Calculated properties

r²SCAN + spin-orbit coupling predicts that electrons in rhombohedral ScRbO2 (space group R-3m, No. 166) has a Seebeck coefficient at 600 K (doping 1e+18 per cm³) of -633 μV/K, a Seebeck coefficient at 600 K (doping 1e+19 per cm³) of -435 μV/K, a Seebeck coefficient at 600 K (doping 1e+20 per cm³) of -242 μV/K and a Seebeck coefficient at 600 K (doping 1e+21 per cm³) of -85 μV/K. DFT (r2SCAN) gives Ni2Si (space group P-62m) a colour CIELAB (L*) of 77, a colour CIELAB (a*) of 3, a colour CIELAB (b*) of 7 and a colour CIELAB (C*) of 7. DFT (r2SCAN) gives monoclinic Ga3NiSr3 (space group C2/m, No. 12) a field gradient Vzz (Ni) of -0.92 ×10²¹ V/m², a field gradient's asymmetry (Ni) of 0.97, a quadrupole coupling size (Ni) of 3.60 MHz and a highest NQR line (Ni) of 2.06 MHz. r²SCAN+rVV10 predicts that TeO3 (01-12) covered by Fe2B (001) has a shortest distance across of 1.34 Å and an interface dipole of -2.41 eV. DFT (r2SCAN) predicts that SrCu2F8 (space group I-4) has a shear modulus of 9.8 GPa, a Young's modulus of 26.8 GPa, a Poisson ratio of 0.38, a density of 4.27 g/cm³, a hydrostatic bulk modulus of 35.3 GPa and a universal anisotropy index of 0.48. DFT (r2SCAN) gives Co3Pd (space group I4/mmm) a resistivity times mean free path along worst axis of 8.31 ×10⁻¹⁶ Ω m² and a spin polarisation of current of 54 %. hybrid DFT (HSE06) predicts that MgYRh2Sn2 (space group P-3m1) has a lowest optical phonon at the zone centre (negative if imaginary) of 91.48 cm⁻¹. HSE06 + spin-orbit coupling gives electrons in Cd2As3I (space group C2/c) a Seebeck coefficient at 600 K (doping 1e+18 per cm³) of -495 μV/K, a Seebeck coefficient at 600 K (doping 1e+19 per cm³) of -300 μV/K, a Seebeck coefficient at 600 K (doping 1e+20 per cm³) of -136 μV/K and a Seebeck coefficient at 600 K (doping 1e+21 per cm³) of -47 μV/K. hybrid DFT (HSE06) gives rhombohedral ZnSrO2 (space group R-3m, No. 166) (+2.4% (0001) biaxial strain) a volume of 19.7 Å³/atom. In experiments on unstrained ZnSrO2 (Pnma), the volume is 13.90 Å³/atom (diffraction). r²SCAN+U+rVV10 gives hexagonal TiH2I3 (space group P63/mmc, No. 194) a sizes of spin moments (with spin-orbit coupling, Ti) of 0.90 μB. r²SCAN + spin-orbit coupling gives rhombohedral Pt3NiO8 (space group R-3m, No. 166) a valence spin splitting of 0.00 meV, a valence spin splitting coefficient α of 0.00 eV Å, a conduction spin splitting of 0.00 meV and a conduction spin splitting coefficient α of 0.00 eV Å. r²SCAN+rVV10 gives C4H10N3O5P (space group P-1) a bulk over shear modulus of 3.02, a longitudinal sound speed of 4.08 km/s, a transverse sound speed of 1.95 km/s, a mean sound speed of 2.20 km/s, a Debye temperature of 313 K and a minimum lattice thermal conductivity of 1.0 W/(m K). DFT (r2SCAN) predicts that AgBSe2 (space group Cc) (at 4 GPa) has a longest distance from Ag to its first shell of neighbours of 2.676 Å and a change in volume of -14.56 %. DFT (r2SCAN) predicts that tetragonal Zn12Ag3Cu (space group P4/mmm, No. 123) has a shear modulus of 29.9 GPa, a Young's modulus of 81.8 GPa, a Poisson ratio of 0.37, a density of 8.47 g/cm³, a hydrostatic bulk modulus of 102 GPa and a universal anisotropy index of 1.2. DFT (r2SCAN) gives hexagonal ZnCuMg14 (space group P-6m2, No. 187) a unscreened plasma energy of free electrons of 5.91 eV, a least unscreened plasma energy over polarisations of 5.79 eV, a lowest plasmon of 11.16 eV, a plasmonic quality −ε1/ε2 at 633 nm of 2.7, a sunlight absorbed by an opaque piece of 13 % and a daylight through a 10 nm film of 20 %. DFT (r2SCAN) predicts that orthorhombic GaY3O6 (space group Cmc21, No. 36) has an elastic constant (C11) of 267 GPa, an elastic constant (C12) of 80.1 GPa, an elastic constant (C13) of 92.4 GPa, an elastic constant (C22) of 251 GPa, an elastic constant (C23) of 91.8 GPa and an elastic constant (C33) of 314 GPa. hybrid DFT (HSE06) gives half-Heusler IrTiAs a mean electron effective mass of 0.32 m_e. r²SCAN shifted to the HSE06 gap predicts that tetragonal Pd2SrS3 (space group P41212, No. 92) has a calculated onset above band gap of 0.37 eV, an onset of direct absorption at 10 per μm of 2.46 eV, a direct absorption at 589 nm of 0.00 per μm and an efficiency of an ideal solar cell 0.5 μm thick by direct absorption of 13.9 %. r²SCAN with HSE06 band edges predicts that N on O's site in Sn7GeO16 (space group Immm) (site 8l at 0 0.19 0.38, in the growth that favours it most) (remark: further charges may be stable) has a formation energy with Fermi level in mid gap of 2.64 eV. HSE12s+SOC predicts that tetragonal Pd5Ti3 (space group P4/mmm, No. 123) (at 15 GPa) has a density of states within about 0.2 eV of the Fermi level of 0.469 states/eV per atom. DFT (r2SCAN) predicts that ScPSe (space group P4/nmm) has a states at the Fermi level of 0.29 per eV per atom. DFT (r2SCAN) gives orthorhombic ordered Cs1.5Rb0.5IrClBr5 (space group Pmm2, No. 25) (at 8 GPa) (remark: doubtful: the average over energy may be far from the value at the Fermi level itself, and can even change the other way) a spin polarisation near the Fermi level of -39.83 %. r²SCAN+rVV10 with HSE06 band edges predicts that triclinic HfZrO4 (101) [baddeleyite (-101)] grown on ZnTe (110) has a valence offset (film less substrate) of -2.60 eV and a conduction offset (film less substrate) of 0.74 eV. DFT (r2SCAN) gives neutral O at an interstitial site in rhombohedral Ni2Pt2Co (space group R3m, No. 160) (35 atoms per supercell) a largest shift of a host atom of 0.301 Å.